PBEsol with the coupling to phonons, with spin-orbit coupling run on TlBi2 [P6/mmm] finished: Sommerfeld coefficient γ, with spin-orbit coupling = 9.17 mJ/(mol K²) [lab value: Sommerfeld coefficient = 8.64 mJ/(mol K²) (below 4 K, by relaxation calorimetry, on a polycrystal)]